First-principles data

crystal, space group, case, experiment, method, remark, result
ZrSb2, I4/mcm, -, -, r2SCAN meta-GGA, -, mean Bader basin volume (Zr) 15.9 Å³; mean Bader basin volume (Sb) 28.7 Å³
monoclinic RbKAuAs, P2₁/m, -, -, HSE06 hybrid DFT, -, calculated band gap 1.55 eV
MgPt2RhO6, Cmmm, -, -, r2SCAN meta-GGA, -, shear modulus 79.6 GPa; Young's modulus 212 GPa; Poisson ratio 0.33; density 9.18 g/cm³; hydrostatic bulk modulus 209 GPa; universal anisotropy index 0.82
rhombohedral potassium tetraselenoantimonate, R3c, electron transport, -, HSE06 with spin–orbit coupling, -, Seebeck coefficient at 900 K (doping 1e+18 per cm³) -617 μV/K; Seebeck coefficient at 900 K (doping 1e+19 per cm³) -419 μV/K; Seebeck coefficient at 900 K (doping 1e+20 per cm³) -232 μV/K; Seebeck coefficient at 900 K (doping 1e+21 per cm³) -84 μV/K
tetragonal CuGaTe₂(110)/zinc-blende ZnTe(110), -, -, -, HSE06 hybrid DFT, -, valence offset (film less substrate) 0.45 eV
trigonal Tl₃Cd₂SnF₉, P-3m1, -, -, r2SCAN meta-GGA, -, field gradient Vzz (Cd) 1.69 ×10²¹ V/m²; field gradient's asymmetry (Cd) 0.00; field gradient Vzz (Sn) -4.19 ×10²¹ V/m²; field gradient's asymmetry (Sn) 0.00
triclinic copper tungstate, P-1, "Sc_W, substituted fraction x = 1/4", "undoped CuWO4 (triclinic, wolframite-related, P-1): band gap 2.3 eV (300 K, optical absorption)", HSE06 hybrid DFT, not the ground state, calculated widest gap near the Fermi level 1.692 eV; calculated gap between filled and empty levels 1.692 eV; largest spin moment on one atom 1.098 μB
orthorhombic BaLaAu₂, Pmn2₁, -, -, r2SCAN meta-GGA, -, "electrons per atom (filled shells, Au 5d) 9.7; band centre from the Fermi level (filled shells, Au 5d) -4.83 eV"
tetragonal BeCdSn₂P₄, I-4, -, -, r2SCAN meta-GGA, -, formation energy -0.21 eV/atom
rhombohedral Ti₃Al₄C₆, R-3m, -, -, r2SCAN meta-GGA, -, mean Bader basin volume (Ti) 8.2 Å³; mean Bader basin volume (Al) 4.1 Å³; mean Bader basin volume (C) 16.6 Å³
Cu3TaTe2Se2, Cmm2, -, -, r2SCAN+rVV10, -, volume 23.9 Å³/atom
hexagonal Sc₁₀RuAl₃, P6₃/mmc, -, -, r2SCAN meta-GGA, -, colour CIELAB (L*) 80; colour CIELAB (a*) -1; colour CIELAB (b*) 5; colour CIELAB (C*) 5
YZrCo2Zn, Imm2, -, -, r2SCAN meta-GGA, -, mean field temperature 368 K; Curie Weiss temperature 270 K; magnon bandwidth 357 meV
InGaZnO4, P2/m, "Zn on Ga's site, an ordered alloy", -, HSE06 hybrid DFT, -, net spin moment (charge +1) 2 μB; net spin moment (charge 0) 1 μB; net spin moment (charge -1) 0 μB
orthorhombic Ca₃SiO, Imma, "Te_Si, substituted fraction x = 1/6", -, DFT (PBEsol), -, substitution energy -0.54 eV
Ca3Al2Si3O12, Ia-3d, B on Si's site, -, HSE06 hybrid DFT, -, transition level above valence band (+1/0) 1.53 eV; transition level below conduction band (+1/0) 5.54 eV; transition level above valence band (0/-1) 1.73 eV; transition level below conduction band (0/-1) 5.34 eV
tetragonal Ba₂HfO₄, I4/mmm, mobile holes (h⁺), -, r2SCAN with spin–orbit coupling, -, Seebeck coefficient at 300 K (doping 1e+18 per cm³) 694 μV/K; Seebeck coefficient at 300 K (doping 1e+19 per cm³) 496 μV/K; Seebeck coefficient at 300 K (doping 1e+20 per cm³) 300 μV/K; Seebeck coefficient at 300 K (doping 1e+21 per cm³) 123 μV/K
monoclinic Ti₂GaGe, P2₁/m, -, -, r2SCAN meta-GGA, -, formation energy -0.61 eV/atom
Sc2NiRh, P4/mmm, -, -, r2SCAN meta-GGA, -, volume 16.1 Å³/atom
rhombohedral Ga₃BP₄, R3m, external pressure of 5 GPa, -, DFT (PBEsol), -, volume 17.1 Å³/atom
SrAu2GeSe4, I222, -, -, r2SCAN with spin–orbit coupling, "The undoped crystal's own electrons and holes change the coefficient by 10 μV/K or more up to 10¹⁸ per cm³ at 900 K, and the second set's often at heavier doping and lower temperature too. Those values hang on the gap, and on giving electrons and holes the same relaxation time. r2SCAN usually makes a gap too narrow. HSE06 gives these bands a gap of 1.11 eV", undoped Seebeck coefficient with scattering by density of states (600 K) -85 μV/K; undoped Seebeck coefficient with scattering by density of states (900 K) -4 μV/K
monoclinic K₂SrCd₂S₄, C2/m, -, -, r2SCAN meta-GGA, -, formation energy -1.39 eV/atom
triclinic Y₃TaO₇, P-1, electron transport, -, HSE06 with spin–orbit coupling, -, highest power factor over relaxation time (300 K) 10 ×10¹⁰ W/(m K² s); highest power factor over relaxation time (600 K) 19 ×10¹⁰ W/(m K² s); highest power factor over relaxation time (900 K) 25 ×10¹⁰ W/(m K² s)
LaYPtZn, Amm2, -, -, HSEsol, -, volume 24.0 Å³/atom
orthorhombic Ag₆Au₂Al, Immm, -, -, AM05, -, density of states within about 0.4 eV of the Fermi level 0.285 states/eV per atom
Y2Ni3Ir, R-3m, -, -, r2SCAN meta-GGA, -, shear modulus 52.7 GPa; Young's modulus 141 GPa; Poisson ratio 0.34; density 9.59 g/cm³; hydrostatic bulk modulus 149 GPa; universal anisotropy index 0.26
orthorhombic ordered NiTe₀.₅Se₀.₅, Amm2, -, -, r2SCAN meta-GGA, -, plasma frequency 4.00 eV; rms Fermi velocity 4.65 ×10⁵ m/s; resistivity times mean free path 15.0 ×10⁻¹⁶ Ω m²; lowest plasma frequency 2.63 eV; highest plasma frequency 5.15 eV; resistivity times mean free path along best axis 9.77 ×10⁻¹⁶ Ω m²
orthorhombic nickel(II) fluoride, Pbcn, -, "NiF2 (P42/mnm): shear modulus 45.2 GPa (single crystal, Voigt-Reuss-Hill average of measured single-crystal constants), bulk modulus 120.7 GPa (adiabatic); NiF2 (rutile, P42/mnm): Poisson's ratio 0.331 (300 K, Hill average from single-crystal elastic constants, ultrasonic pulse); NiF2 (tetragonal, P42/mnm): density 4.7 g/cm³", r2SCAN+U, -, shear modulus 46.8 GPa; Young's modulus 124 GPa; Poisson ratio 0.33; density 4.89 g/cm³; hydrostatic bulk modulus 117 GPa; universal anisotropy index 0.63
rhombohedral NaSr₃BiO₆, R-3c, calculated at 300 K, -, r2SCAN meta-GGA, -, frequency below which heat is carried (50%) 51 cm-1; frequency below which heat is carried (90%) 133 cm-1
tetragonal Sr₅Ca₄, I4/mmm, -, -, r2SCAN meta-GGA, -, hydrostatic bulk modulus 14.1 GPa
amorphous 30CaO·10Al₂O₃·60SiO₂, -, -, -, r2SCAN+rVV10, a learned potential made the glass; this method failed its lab check; its conductivities tend to be low, Allen-Feldman thermal conductivity (100 K) 0.449 W/(m K); Allen-Feldman thermal conductivity (150 K) 0.618 W/(m K); Allen-Feldman thermal conductivity (200 K) 0.732 W/(m K); Allen-Feldman thermal conductivity (250 K) 0.813 W/(m K); Allen-Feldman thermal conductivity (400 K) 0.950 W/(m K); Allen-Feldman thermal conductivity (500 K) 0.998 W/(m K)
monoclinic Mg₂Cd₂S₂TeSe, Pm, -, -, HSE06 hybrid DFT, -, lattice constant a 6.915 Å; lattice constant b 4.282 Å; lattice constant c 7.370 Å; density 4.140 g/cm³; mean distance to the nearest neighbour 2.533 Å; β of the conventional cell 90.14 °